First-principles data

At the r²SCAN level, the (10-10) surface of Nb3VS6 in P6322 (ending in half a plane of Nb2S4 over Nb2VS4) shows a direction-averaged surface stress (tensile positive) of 0.1 N/m.
At the HSE06 level, Ag2HgSnTe4 in I-42m shows a theoretical direct band gap of 0.27 eV.
According to HSE06+D3, monoclinic C2H8MgN2O4S2 in No. 14 (at 2 gigapascals) has a theoretical band gap Eg of 5.44 eV.
At the BEEF-vdW level, B2 nickel monoaluminide in No. 221 shows a density of states within about 0.4 eV of the Fermi energy of 0.451 states/eV per atom.
At the r2SCAN+rVV10 level, tetragonal Ba8Bi5S in No. 82 shows an elastic tensor component C11 of 59.6 GPa, an elastic tensor component C12 of 15.9 GPa, an elastic tensor component C13 of 12.3 GPa, an elastic tensor component C33 of 47.1 GPa, an elastic tensor component C44 of 9.5 GPa and an elastic tensor component C66 of 13.8 GPa.
According to r²SCAN, Nb3Ge5 in C2/c has a V/N of 16.8 Å³/atom.
According to r2SCAN+rVV10 shifted to the HSE06 gap, Cs3KI4 in Cmmm has a RI (long-wavelength limit) of 1.70, an electronic part of the relative permittivity (εel) of 2.90, a n(589 nm) of 1.74, a birefringence Δn at long wavelengths of 0.002, a birefringence at 589 nm of 0.002 and a νd of 27.
According to r2SCAN+rVV10 with HSE06 band edges, a vacant sulfur site in 2H-molybdenum sulfoselenide has a number of unpaired electrons in the 0 charge state of 0.00 and a number of unpaired electrons in the -1 charge state of 1.
At the PET-MAD-S 1.6 (machine-learned potential) level, hexagonal ZrIrP in No. 189 shows a bulk modulus B of 195 GPa.
According to r2SCAN+rVV10, monoclinic B2TeO5 in No. 15 has a bulk modulus B of 24 GPa.
At the PBEsol level, tetragonal TiPt2Cu in No. 139 shows an E_form of -0.78 eV per atom.
According to r2SCAN shifted to the HSE06 gap, monoclinic Li4(O2)9 in No. 14 has a theoretical absorption onset relative to the band gap of 0.11 eV, an absorption threshold for vertical transitions at α = 10 μm⁻¹ of 1.07 eV, a direct optical absorption coefficient α at λ = 589 nm of 17 per μm and a photovoltaic efficiency limit of a 0.5 μm film from direct optical transitions of 25.3 %.
According to r2SCAN+rVV10, monoclinic Ca2LaYSe4 in No. 10 has an interband part of Im ε(ω) at a photon energy of 0.5 eV of 1.4, an interband part of Im ε(ω) at a photon energy of 0.75 eV of 2.8, an interband part of Im ε(ω) at a photon energy of 1 eV of 6.2, an interband part of Im ε(ω) at a photon energy of 1.25 eV of 2.2, an interband part of Im ε(ω) at a photon energy of 1.5 eV of 1.4 and an interband part of Im ε(ω) at a photon energy of 2 eV of 1.6.
According to OFR2, tetragonal magnesium boronitride in No. 123 has a V/N of 10.6 Å³/atom. When Mg3BN3 (P63/mmc) is measured, the volume is 12.46 Å³/atom (diffraction).
At the r2SCAN+rVV10 level, orthorhombic MnF5 in No. 62 shows a site-projected magnetic moment of Mn of 1.66 Bohr magnetons.
According to r2SCAN and r2SCAN+rVV10, tetragonal RbSb4F13 in No. 87 (remark: has imaginary modes) has an electronic part of the relative permittivity (εel) of 2.65, a refractive index n of 1.63, a birefringence δ of 0.038, a sub-bandgap reflectance of 0.057, an electronic polarisability of 24.1 Å³ per formula unit and a highest longitudinal-optic (LO) polar mode frequency of 607 1/cm.
According to DD-RSH-CAM, a vacant tellurium site in monoclinic Cu2Al2TeSe3 in No. 5 has a (0/+2) level relative to the valence band maximum of 0.67 eV, a (0/+2) level's depth below the conduction band minimum of 2.03 eV, a (−1/0) level relative to the valence band maximum of 2.03 eV, a (−1/0) level's depth below the conduction band minimum of 0.67 eV, a (−2/−1) level relative to the valence band maximum of 2.14 eV and a (−2/−1) level's depth below the conduction band minimum of 0.57 eV.
According to HSE06 with spin-orbit coupling where it matters, at 300 K, trigonal Sr5Cd3Sb3F7 in No. 143 has a density of states effective mass of holes calculated with the HSE06 hybrid functional of 0.63 m_0.
At the r²SCAN level, monoclinic V4Cr2Ga3N3 in No. 15 shows a principal EFG component Vzz at the Cr site of -0.92 ×10²¹ V/m², an EFG asymmetry (Cr) of 0.47, a magnitude of e²qQ/h at the Cr site of 3.34 MHz and a highest nuclear quadrupole resonance frequency of chromium of 1.73 MHz.
At the r²SCAN level, B2 MgAg in Pm-3m shows a bulk modulus B of 71 GPa. As measured, it has a bulk modulus of 66.2 GPa (single crystal, 250 K, adiabatic).
According to HSE06, rhombohedral Cd2HgZnS4 in No. 160 has a theoretical band gap Eg of 1.62 eV.
According to r²SCAN, monoclinic Pd2Pt3Sn2 in No. 12 has an unscreened intraband plasma energy of 5.48 eV, a minimum unscreened plasma energy over polarizations of 4.66 eV, a plasmonic quality factor −ε1/ε2 at 633 nm of 0.25, a solar absorptance of an opaque sample of 37 %, a VLT (10 nm film) of 25 % and a hyperbolic spectral bandwidth Δ(ħω) of 0.00 eV.
At the r2SCAN+SOC level, Y3CBr5 in P-1 shows a hole-band spin splitting of 0.00 meV, a linear spin-splitting coefficient for holes of 0.00 eV Å, a CB spin splitting of 0.00 meV and a conduction-band spin-splitting coefficient α of 0.00 eV Å.
At the r²SCAN level, BaNb2O3(PO4)2 in R-3c shows an elastic tensor component C11 of 110 GPa, an elastic tensor component C12 of -8.5 GPa, an elastic tensor component C13 of 30.4 GPa, an elastic tensor component C33 of 97.4 GPa, an elastic tensor component C44 of 47.7 GPa and an elastic tensor component C14 of -11.0 GPa.
According to rVV10, MoTe2 in P-6m2 has an orientationally averaged effective hole mass (harmonic average) of 0.915 m_0.
At the HSE06 level, tetragonal CuIn2AsS2 in No. 119 shows a theoretical direct band gap of 0.70 eV, a theoretical band gap including spin-orbit coupling of 0.69 eV, a theoretical density of 5.04 g cm⁻³ and an E_hull (compound itself excluded from the hull) of 34 meV per atom.
According to r2SCAN+rVV10, Sc2HBr3 in C2/m has a spontaneous magnetization of 0.083 T and a degree of spin polarisation at the Fermi energy of 99 %.
At the r²SCAN level, orthorhombic FeNi5Al2 in No. 55 shows a g(EF) of 0.45 per eV per atom.
According to r²SCAN, orthorhombic Y6Sn5 in No. 72 has an Y 4d partial density of states at the Fermi level per eV per Y atom of 0.69, a Sn 5s partial density of states at the Fermi level per eV per Sn atom of 0.017 and a Sn 5p partial density of states at the Fermi level per eV per Sn atom of 0.37.
According to r²SCAN, orthorhombic La3MgPt2AuIn2 in No. 38 has a La 5d partial density of states at the Fermi level per eV per La atom of 0.98, a La 4f partial density of states at the Fermi level per eV per La atom of 0.14, a Pt 5d partial density of states at the Fermi level per eV per Pt atom of 0.17, an Au 5d partial density of states at the Fermi level per eV per Au atom of 0.083, an In 5s partial density of states at the Fermi level per eV per In atom of 0.037 and an In 5p partial density of states at the Fermi level per eV per In atom of 0.81.
At the r²SCAN level, Sc4FeTe in C2/c shows an E_form of -0.43 eV per atom.
According to r²SCAN, monoclinic Ba2GdCu5S6 in No. 12 has a minimum Cu–S interatomic distance of 2.18 Å, a minimum Gd–S interatomic distance of 2.74 Å and a minimum Ba–S interatomic distance of 3.19 Å.